Computed values

Au4KRbP2 (I-4m2) was studied in r2SCAN+rVV10, where its E(VB) − E(VB−1) equals 0.00 eV.
Within r2SCAN + SOC, electrons in TiMgTeO6 (P-31c) is found to have a peak relaxation-time-normalized power factor at 300 K of 5.6 ×10¹⁰ W/(m K² s), a peak relaxation-time-normalized power factor at 600 K of 15 ×10¹⁰ W/(m K² s) and a peak relaxation-time-normalized power factor at 900 K of 19 ×10¹⁰ W/(m K² s).
A (1 1 1)-oriented surface of Fe4NbTi (F-43m) (outermost layer Ti, subsurface 3 Fe) was studied in r2SCAN, where its WF equals 3.1 eV.
Within r2SCAN with hybrid band edges, amorphous Sr0.6Hf0.4O1.4 on GaN (remark: a learned potential made the glass) is found to have a VBO (barrier for holes) of 0.689 eV.
A (1 1 0)-oriented surface of C15 Ir2Zr (outermost layer a half layer of Ir, subsurface ZrIr) was studied in r2SCAN, where its shift of the outer Ir atoms toward the vacuum, relative to the slab midplane equals -0.27 Å.
TiNiBi2O6 (P2_1/c) was studied in r2SCAN+U, where its electron DOS effective mass equals 1.0 m_e, its N_c at 300 K equals 2.6e+19 cm^-3, its separation between the lowest conduction band and the next one of the same spin equals 0.06 eV, its effective hole mass equals 2.0 m_e, its m*_DOS,h equals 3.3 m_e and its effective density of states at the valence band edge at 300 K equals 1.5e+20 cm^-3.
Within BEEF-vdW, skutterudite CoSb3 is found to have a longitudinal sound velocity of 4.53 km/s, a transverse sound speed c_T of 2.74 km/s and a T_Debye of 310 K. Experimentally, it has a longitudinal speed of sound of 4.65 km/s (skutterudite, 298 K, 95% dense), a transverse speed of sound of 2.83 km/s (skutterudite, 298 K, 99% dense) and a Debye temperature of 307 K (from the speed of sound).
Sn2BaCs2Te4 (C2/m) was studied in HSE06, where its enthalpy of formation equals -1.0 eV/atom.
Tc3La2O9 (P-3c1) was studied in r2SCANh, where its V/N equals 13 A^3/atom.
Zn2IrMg (I-4m2) was studied in LDA, where its electronic DOS in a window of about ±0.2 eV centered on the Fermi energy equals 0.360 states/eV per atom and its average Fermi velocity equals 6.498 10⁵ m/s.
SrCd2Ge2 (I4/mmm) was studied in HSE06 (remark: doubtful: it includes the strain energy of another functional's geometry), where its enthalpy of formation equals -0.3 eV/atom.
Within r2SCAN, Eu3Pd4P4 (Pmmm) is found to have a plasma frequency of 2.80 eV, a Fermi velocity v_F (rms) of 2.83 ×10⁵ m/s, a ρ_0 × λ of 22.0 ×10⁻¹⁶ Ω m², a lowest free-carrier plasma energy of 2.35 eV, a maximum plasma energy ħω_p of 3.26 eV and an electrical resistivity times electron mean free path (ρ·λ) for transport along the best axis of 17.0 ×10⁻¹⁶ Ω m².
Within HSEsol, defect chalcopyrite Ga2HgS4 is found to have a calculated direct gap E_g^dir of 2.66 eV. In experiments on it, the smallest direct gap is 2.84 eV (thiogallate, 300 K, optical).
Electrons in Hg2MgTe3 (Cc) was studied in HSE06 + SOC, where its peak relaxation-time-normalized power factor at 300 K equals 1.0 ×10¹⁰ W/(m K² s), its peak relaxation-time-normalized power factor at 600 K equals 2.9 ×10¹⁰ W/(m K² s) and its peak relaxation-time-normalized power factor at 900 K equals 5.2 ×10¹⁰ W/(m K² s).
KAgAu2Se2 (C2/m) was studied in r2SCAN+D3(BJ)-ATM, where its V/N equals 28 A^3/atom.
Within r2SCAN, Nb2Ca4O9 (P2_1/c) is found to have an energy above the convex hull of 0.0 meV atom⁻¹, a cohesive energy E_c of 6.36 eV/atom and a theoretical density of 4.25 g/cm3.
Within PBEsol, MnCo3Fe2Ni2 (P-4m2) (remark: not the ground state; without LO-TO splitting) is found to have a highest-frequency Γ mode without LO–TO splitting of 379 cm^-1.
Within HSE06, the (101) surface of Ba3Ni2O6 (I4/mmm) (11.4 Å film) (remark: doubtful) is found to have an E_vac − E_CBM of 4.6 eV.
AlW2V2 (C2/m) was studied in r2SCAN, where its EFG V_zz (V) equals 1.46 ×10²¹ V/m², its quadrupole asymmetry parameter for vanadium equals 0.71, its unsigned quadrupole coupling constant (QCC) of V equals 1.83 MHz, its highest zero-field quadrupole resonance frequency of the V nuclei equals 0.372 MHz, its EFG V_zz (W) equals 12.8 ×10²¹ V/m² and its quadrupole asymmetry parameter for tungsten equals 0.03.
Within HSE06 + SOC, electrons in Cu3CsO2 (P-3m1) is found to have a maximum PF/τ at 300 K with a Seebeck coefficient of at least 100 μV/K in magnitude of 16 ×10¹⁰ W/(m K² s).
Within r2SCAN, W2IrRu (P4/mmm) is found to have a bulk elastic modulus of 343 GPa.
α-Sr2VO4 (I4/mmm) (+1% biaxial strain in the (001) plane) was studied in optB88-vdW, where its electronic DOS in a window of about ±0.2 eV centered on the Fermi energy equals 0.356 states/eV per atom, its spin polarisation near the Fermi level equals 83.87 % and its highest spin magnetic moment among all atomic sites equals 0.726 Bohr magnetons.
Within HSE06, a neutral Ag-on-Sc antisite (8-fold site) in Sc4PdAg3 (P4/mmm) (32-atom cell) is found to have an electronic DOS in a window of about ±0.4 eV centered on the Fermi energy of 0.595 states/eV per atom.
Within r2SCAN+U+rVV10 shifted to the HSE06 gap, NaHgMnCl6 (C2/c) is found to have a n(589 nm) at 31° from the a axis of 1.86, a n at 589 nm along the indicatrix axis 36° from the crystallographic c axis of 2.60 and a RI at 589 nm (vibration direction 10° from b) of 2.81.
silver indium sulfide (110) covered by cadmium silicon arsenide (110) was studied in r2SCAN+rVV10 with HSE06 band edges (remark: not checked against measurements), where its VBO (CdSiAs2 relative to AgInS2) equals 0.74 eV and its CBO (CdSiAs2 relative to AgInS2) equals 0.74 eV.
TcRb2CsBr8 (P2/m) was studied in r2SCAN+rVV10, where its enthalpy of formation equals -1.3 eV/atom.
Within r2SCAN+rVV10, Ba3SnI8 (C222) is found to have a nearest-neighbour Sn–I distance of 3.19 Å and a nearest-neighbour Ba–I distance of 3.37 Å.
Within r2SCAN+rVV10, AlB12H12 (P-1) is found to have a nearest-neighbour B–H distance of 1.19 Å and a nearest-neighbour Al–H distance of 1.91 Å.
Within r2SCAN, TiMn3Ga2C2 (P3m1) is found to have a C11 of 292 GPa, a C12 of 86.3 GPa, a C13 of 97.8 GPa, a C33 of 295 GPa, a C44 of 106 GPa and a C14 of -5.5 GPa.
Within r2SCAN+rVV10, CdRb2Cs2As2 (R-3m) is found to have an unsigned quadrupole coupling constant (QCC) of Rb of 22.4 MHz, a highest zero-field quadrupole resonance frequency of the Rb nuclei of 11.2 MHz, an EFG V_zz (Cd) of -30.1 ×10²¹ V/m², a quadrupole asymmetry parameter for cadmium of 0.00, an EFG V_zz (As) of 10.2 ×10²¹ V/m² and a quadrupole asymmetry parameter for arsenic of 0.00.
Within HSE06 + SOC, electrons in CaLa2S2F4 (I4/mmm) is found to have a thermoelectric power at 900 K and a carrier density of 1e+18 cm⁻³ of -568 μV/K, a thermoelectric power at 900 K and a carrier density of 1e+19 cm⁻³ of -370 μV/K and a thermoelectric power at 900 K and a carrier density of 1e+20 cm⁻³ of -179 μV/K.
Ba3Sb2O7 (I4/mmm) was studied in r2SCAN, where its bulk elastic modulus equals 113 GPa.